{"compound": "CsTlFeCrVO5(PO4)", "space_group": "C2/m", "method": "r2SCAN+U", "calculated min. direct gap [eV]": 1.84}
{"compound": "monoclinic Sn3P2O8", "space_group": "No. 15", "method": "DFT-r2SCAN", "energy above the hull (EAH) [meV atom⁻¹]": 23, "E_coh per atom [eV atom⁻¹]": 4.99, "density ρ [g/cm^3]": 4.38, "formation energy E_f calculated with spin–orbit coupling (SOC) [eV atom⁻¹]": -1.963, "measured": "Sn3P2O8 (amorphous): density 3.823 g/cm³ (290 K)"}
{"compound": "tetragonal BaNaClF2", "space_group": "No. 99", "method": "DFT-r2SCAN", "distance between the nearest sodium and fluorine atoms [Å]": 2.27, "distance between the nearest barium and fluorine atoms [Å]": 2.56, "distance between the nearest sodium and chlorine atoms [Å]": 2.74}
{"compound": "triclinic Zr7O11N2", "space_group": "No. 1", "method": "DFT-r2SCAN", "conduction-band density-of-states effective mass [m_e]": 7.8, "conduction-band effective DOS at 300 K [cm^-3]": 5.5e+20, "energy of the next conduction band above the lowest one [eV]": 0.01, "mh* [m_e]": 8.4, "valence band DOS mass [m_e]": 7.3, "hole effective density of states (Nv) at 300 K [cm^-3]": 5e+20}
{"compound": "trigonal TaVCSi", "space_group": "No. 164", "system": "point defect Vac_Ta^{0}, 32-atom cell, from the pure elements", "method": "r2SCAN+SOC", "E_f [eV]": 2.77}
{"compound": "monoclinic Ge2TeS3", "space_group": "No. 5", "system": "+0.5% uniaxial strain along [010]", "method": "DFT-HSE06", "length of lattice vector a [Å]": 10.73, "length of lattice vector b [Å]": 5.817, "c lattice constant [Å]": 6.173, "density ρ [g/cm^3]": 3.677, "average nearest-neighbor distance [Å]": 2.287, "shortest center-to-vertex distance in the Ge coordination polyhedron [Å]": 2.231}
{"compound": "tetragonal Ti2LaBaN5", "space_group": "No. 123", "method": "vdW-DF3-opt2", "atomic volume [Å³ per atom]": 14.2}
{"compound": "tetragonal SnLa2O", "space_group": "No. 129", "method": "r2SCAN+rVV10", "atomic volume [Å³ per atom]": 26.3}
{"compound": "tetragonal MnWCaP2", "space_group": "No. 119", "method": "PET-OMat-S (machine-learned potential)", "remark": "doubtful: it relaxed to a cell whose proportions differ from the given one's by over 8%", "atomic volume [Å³ per atom]": 17.6}
{"compound": "C20H20AsF6O4S12", "space_group": "P-1", "method": "r2SCAN+rVV10", "ħω_p (intraband, unscreened) [eV]": 0.59, "smallest principal Drude plasma energy ħω_p [eV]": 0.02, "energy of the lowest-lying plasmon [eV]": 0.58, "transparency window width above the plasmon energy [eV]": 2.14, "solar absorptance αs (opaque) [%]": 88, "visible light transmission (VLT) through a 10 nm film [%]": 93}
{"compound": "hexagonal BaZnBO3F", "space_group": "No. 174", "system": "point defect V_Zn", "method": "r2SCAN with HSE06 band edges", "(-1/-2) defect level above the top of the valence band [eV]": 2.53, "(-1/-2) defect level below the bottom of the conduction band [eV]": 2.94}
{"compound": "cubic AlSb", "space_group": "No. 216", "method": "PBE+D3", "atomic volume [Å³ per atom]": 29.1, "measured": "volume 28.86 Å³/atom (diffraction)"}
{"compound": "cubic Pd4AuLu", "space_group": "No. 216", "method": "DFT-r2SCAN", "formation energy [eV atom⁻¹]": -0.59}
{"compound": "orthorhombic SnPbIBr3", "space_group": "No. 63", "method": "r2SCAN+rVV10", "hole effective mass along [010] [m_e]": 1.8, "mh* along a [m_e]": 1.9, "hole effective mass along [001] [m_e]": 2.4}
{"compound": "triclinic TaSnGaO6", "space_group": "No. 2", "method": "the RPA on the rivals' mixture (on r2SCAN's orbitals)", "ΔE_RPA relative to the competing phase mixture [meV atom⁻¹]": 25}
{"compound": "triclinic Ba2CoAs2O8", "space_group": "No. 2", "system": "at 300 K", "method": "r2SCAN+U", "a-axis phonon thermal conductivity κph [W m-1 K-1]": 2.4, "lattice thermal conductivity κl in the b direction [W m-1 K-1]": 1.8, "lattice thermal conductivity along [001] [W m-1 K-1]": 1.7}